Computed values

We ran r²SCAN+rVV10 shifted to the HSE06 gap on triclinic C15H10BF2NO in P-1 and found that its onset of direct absorption at 1 per μm is 2.84 eV, its calculated onset above band gap is 0.05 eV, its onset of direct absorption at 10 per μm is 3.10 eV, its direct absorption at 589 nm is 0.00 per μm and its efficiency of an ideal solar cell 0.5 μm thick by direct absorption is 6.5 %.
When orthorhombic Mg3Pd5 in Cmmm is calculated with r²SCAN, the plasma frequency is 5.55 eV, the rms Fermi velocity is 8.05 ×10⁵ m/s, the resistivity times mean free path is 13.4 ×10⁻¹⁶ Ω m², the lowest plasma frequency is 5.06 eV, the highest plasma frequency is 5.98 eV and the resistivity times mean free path along best axis is 11.4 ×10⁻¹⁶ Ω m².
We ran PET-OMat-S (machine-learned potential) on trigonal In3AlAs2Bi2 in P3m1 and found that its lowest optical phonon at the zone centre (negative if imaginary) is 20.28 cm⁻¹.
When C9H9BrO in P21/c is calculated with r²SCAN+rVV10, the formation energy is -0.14 eV per atom.
We ran r²SCAN on ZrCuGeAs in P4/nmm and found that its elastic constant (C11) is 209 GPa, its elastic constant (C12) is 84.8 GPa, its elastic constant (C13) is 92.6 GPa, its elastic constant (C33) is 180 GPa, its elastic constant (C44) is 69.3 GPa and its elastic constant (C66) is 83.5 GPa.
When CaZrMn4Si4 in P4/mmm is calculated with r²SCAN, the resistivity times mean free path along worst axis is 22.8 ×10⁻¹⁶ Ω m².
When orthorhombic BaMoO3(0 0 1) in C222_1 (outermost layer BaO3, subsurface Mo, from the bulk band edges) is calculated with r²SCAN+U, the surface electron affinity is 1.89 eV.
We ran r²SCAN+rVV10 on C9H9NO2 in P-1 and found that its distance to the next valence band is 0.20 eV.
When cubic Co2AlSi in Fm-3m is calculated with r²SCAN, the bulk modulus is 222 GPa.
We ran r²SCAN on La2Ni4ZnSb3 in P-4m2 and found that its states at Fermi level with spin-orbit coupling is 0.51 per eV per atom.
We ran r²SCAN+U on orthorhombic MgMnF4 in Cmmm and found that its nearest neighbours (Mg–F) is 1.97 Å and its nearest neighbours (Mn–F) is 2.11 Å.
We ran r²SCAN+U on tetragonal Cs3VOF5 in I4mm and found that its site moments (V) is 0.75 μB and its site moments (O) is -0.10 μB.
When a substitutional Si impurity at the Sb site in hexagonal perovskite Ba3MgSb2O9 is calculated with r²SCAN with HSE06 band edges (remark: further charges may be stable), the zero phonon line (electron capture at charge 0) is 2.94 eV, the relaxation energy (electron capture at charge 0) is 1.35 eV, the mean phonon energy (electron capture at charge 0) is 62 meV, the classical barrier to nonradiative capture (electron capture at charge 0) is 0.47 eV, the emission peak if radiative (electron capture at charge 0) is 1.59 eV and the emission width at 300 K (electron capture at charge 0) is 0.75 eV.
When tetragonal Sc2Rh5BeB2 in P4/mbm is calculated with r²SCAN, the unscreened plasma energy of free electrons is 3.29 eV, the least unscreened plasma energy over polarisations is 3.05 eV, the lowest plasmon is 9.30 eV, the sunlight absorbed by an opaque piece is 48 %, the daylight through a 10 nm film is 24 % and the width of hyperbolic range is 0.00 eV.
When rhombohedral Pt3In2S2 in R-3m is calculated with r²SCAN+D3(BJ), the calculated band gap is 0.00 eV.
When orthorhombic Sr2ZnZrSe5 in Cmc2_1 is calculated with r²SCAN+rVV10, the nearest neighbours (Zn–Se) is 2.36 Å, the nearest neighbours (Zr–Se) is 2.63 Å and the nearest neighbours (Sr–Se) is 3.04 Å.
When orthorhombic La2RhZn3 in Pmm2 is calculated with r²SCAN, the formation energy is -0.51 eV per atom.
We ran r²SCAN+U on MnAlO3 in P-1 and found that its isochoric specific heat at 298 K is 0.668 J/(g K).
We ran HSE06 on cubic Sr3Ta4O12 in Im-3 and found that its calculated band gap is 0.00 eV.
We ran r²SCAN on tetragonal YNiRhSi2 in I-4m2 and found that its nearest neighbours (Ni–Si) is 2.35 Å, its nearest neighbours (Rh–Si) is 2.35 Å and its nearest neighbours (Y–Si) is 3.05 Å.
When orthorhombic C14H6CuN7 in C222_1 is calculated with r²SCAN+rVV10, the electrons per atom (filled shells, H 1s) is 0.6 and the band centre from the valence band top (filled shells, H 1s) is -5.86 eV.
We ran r²SCAN with spin–orbit coupling on cubic MoCrMnGa in F-43m and found that its orbital moments (spins along a, Mo) is -0.007 μB, its orbital moments (spins along a, Cr) is -0.027 μB and its orbital moments (spins along a, Mn) is 0.003 μB.
When tetragonal Li14MgSi4 in I-42d is calculated with r²SCAN, the electron effective mass is 0.39 electron masses.
When Gd2S3-type Sc2O3 is calculated with r²SCAN, the volume is 10.3 Å³ per atom. In experiments on Sc2O3 (Ia-3), the volume is 11.96 Å³/atom (diffraction).